Simulation summary

formula  symmetry  case  theory  remark  result  observed
GaAl2N3  C2/m  O substituting for N (site 1 of 4), 1 in 18  HSE06  -  calculated widest gap near the Fermi level 4.082 eV; calculated gap between filled and empty levels 0.000 eV  GaAl2N3 (alloy, P63mc): band gap = 4.87 eV (film, optical transmittance and reflectance)
MoNi8  I4/mmm  (100) surface, 3.7 Å film  HSE06  -  density of states within about 0.2 eV of the Fermi level 0.241 states/eV per atom; spin polarisation near the Fermi level -28.77 %; largest spin moment on one atom 0.881 μB  -
Mg2Zn3Se5  R3m  on the lattice of Mg2Zn3S5  GGA-PBEsol  without LO-TO splitting  highest zone-center phonon frequency 395 cm⁻¹  -
Rb2MnS2  Ibam  -  r²SCAN+rVV10  -  bulk over shear modulus 2.89; longitudinal sound speed 3.50 km/s; transverse sound speed 1.70 km/s; mean sound speed 1.91 km/s; Debye temperature 186 K; minimum lattice thermal conductivity 0.41 W/(m K)  -
Bi2MnGaO6  P1  -  r²SCAN+U and HSE06  -  largest shear thickness coupling k2 37.6 %; largest clamped film e31f 3.13 C/m²; largest harvesting figure 23.7 GPa  -
Hf2Ni2Pd  P4/mbm  -  r²SCAN  -  mean Bader basin volume (Hf) 13.2 Å³; mean Bader basin volume (Ni) 15.4 Å³; mean Bader basin volume (Pd) 20.2 Å³  -
MgGa2Te4  P-42m  -  r²SCAN  -  volume 32.5 Å³ per atom  -
CdMg3S2Te2  Pm  -1.5% biaxial strain in the (001) plane  PET-MAD-S 1.6 (machine-learned potential)  -  volume 27.8 Å³ per atom  -
KAg2AmTe4  I4mm  -  r²SCAN+rVV10  -  magnetisation 0.34 T; spin polarisation at Fermi level 80 %  -
Ni2Al2O5  Pmma  -  r²SCAN+U  -  largest atomic moment 1.67 μB; magnetisation 0.00 T; lead of parallel spins over the best other order -89 meV per magnetic atom  -
Sr3Pt2Si4  C2/m  -  r²SCAN  -  interband ε2 (3 eV) 7.2; interband ε2 (5 eV) 5.6  -
Ir(111)–monoclinic tungsten trioxide-type WO3(010) interface  -  -  r²SCAN+rVV10 with HSE06 band edges  -  electron barrier 0.10 eV  -
Sc2AlCrO6  R3  -  r²SCAN+U  -  mean electron effective mass 37.00 electron masses  -
GaAlO3  C2/m  temperature: 300, mass of: Al, mass: 58.9  Boltzmann equation in PET-MAD, on a structure that the potential relaxed and DFT didn't, with Al's mass set to 58.9  -  share of the lattice thermal conductivity that is tunnelling between modes at 300 K by the Boltzmann equation in a learned potential, with one element's mass changed 1.34 %; share of the heat-carrying phonons' scattering that is by four-phonon collisions at 300 K by the Boltzmann equation in a learned potential, with one element's mass changed 4.0 %; free path beyond which half of the heat is carried at 300 K by the Boltzmann equation in a learned potential, with one element's mass changed 67.5 nm; lattice thermal conductivity along a at 300 K by the Boltzmann equation in a learned potential, with one element's mass changed 17.74 W/(m K); lattice thermal conductivity along b at 300 K by the Boltzmann equation in a learned potential, with one element's mass changed 27.52 W/(m K); lattice thermal conductivity along c at 300 K by the Boltzmann equation in a learned potential, with one element's mass changed 21.74 W/(m K)  -
CaSiF6  Fm-3m  -  HSE06  -  calculated least direct gap 9.72 eV; calculated band gap with spin-orbit coupling 9.71 eV  -
RbNpF6  R-3  -  r²SCAN  -  sizes of spin moments (with spin-orbit coupling, Np) 1.65 μB; net spin moment (with spin-orbit coupling) 1.88 μB per formula unit  -
LiBeSb  P6_3mc  -  HSE06 + SOC  -  undoped Seebeck coefficient with scattering by density of states (600 K) 736 μV/K; undoped Seebeck coefficient with scattering by density of states (900 K) 492 μV/K  -
ordered VPdGe0.5Si0.5  Pmc2_1  -  r²SCAN  -  longitudinal speed of sound in a polycrystal 5.324 km/s; transverse speed of sound in a polycrystal 2.994 km/s; elastic Debye temperature 407.1 K  -
Sr3SeO6  P2_1/c  hole-type charge carriers  HSE06 + SOC  The holes are so heavy that they may hop rather than move in bands, which the calculation assumes  Seebeck coefficient at 900 K (doping 1e+18 per cm³) 909 μV/K; Seebeck coefficient at 900 K (doping 1e+19 per cm³) 710 μV/K; Seebeck coefficient at 900 K (doping 1e+20 per cm³) 512 μV/K; Seebeck coefficient at 900 K (doping 1e+21 per cm³) 316 μV/K  -
MgIn2As2 (11-20) surface  P6_3/mmc  8.1 Å thin film  GGA-PBEsol  -  work function 4.24 eV  -
La4N2Te3  Pnma  -  r²SCAN  -  r2SCAN gap without the coupling 1.13 eV  -
Hf3NbZn8  R3m  -  r²SCAN  -  volume 15.8 Å³ per atom  -
Cmcm ZrSi2(010) on Pm-3m BaNbO3(100)  -  -  r²SCAN+rVV10  -  work of separation 2.46 J/m²; shortest distance across 2.18 Å; contact potential 0.860 eV  -
HfZrTaTiO8  P2  -  optPBE-vdW  doubtful: it includes the strain energy of another functional's geometry  energy of mixing from Hf2TaTiO8 and Zr2TaTiO8 in the C222 structure 0.559 meV/atom  -
hexagonal Mg(0001)/cubic Na2Se(110) interface, coincidence cell 3  -  -  r²SCAN+rVV10  this method failed a lab check: work of separation  work of separation 0.474 J/m²  -
alpha-Al2O3  R-3c  Y on Al's site next to a vacancy of O  HSE06  a lower state of Y_Al–v_O(+3) may be missing; shallow levels aren't counted  highest stable charge 3 e  -
Mg6HgCd2  P-62m  -  r²SCAN  -  nearest neighbours (Mg–Hg) 2.87 Å; nearest neighbours (Mg–Cd) 2.94 Å  -
Sr3Al2Ge2  C2/m  -  r²SCAN  -  colour CIELAB (L*) 70; colour CIELAB (a*) 1; colour CIELAB (b*) -2; colour CIELAB (C*) 2  -
Ca2AuBi  P4/mmm  -  r²SCAN+rVV10  -  plasma frequency 6.02 eV; rms Fermi velocity 9.95 ×10⁵ m/s; resistivity times mean free path 14.0 ×10⁻¹⁶ Ω m²; lowest plasma frequency 2.97 eV; highest plasma frequency 7.06 eV; resistivity times mean free path along best axis 10.3 ×10⁻¹⁶ Ω m²  -
Ba3WO6  Fm-3m  -  r²SCAN  -  energy above hull 106 meV/atom; cohesive energy 5.95 eV/atom; density 6.62 g/cm³; formation energy with spin-orbit coupling -2.829 eV/atom  -
LiAc2PtO6  P2_1/c  -  r²SCAN  -  states at the Fermi level per eV per atom of its element (Pt 5d) 1.85; states at the Fermi level per eV per atom of its element (Ac 6d) 0.10; states at the Fermi level per eV per atom of its element (Ac 5f) 0.044; states at the Fermi level per eV per atom of its element (O 2p) 0.48  -
SbAsSe3  Pnma  Co-for-As substitution, at the chemical potential limit most favorable to the defect  r²SCAN+rVV10 with HSE06 band edges  further charges may be stable  formation energy with Fermi level at valence band top (charge +2) 0.88 eV; formation energy with Fermi level at valence band top (charge 0) 0.44 eV; formation energy with Fermi level at valence band top (charge -1) 1.07 eV; formation energy with Fermi level at valence band top (charge -2) 2.19 eV  -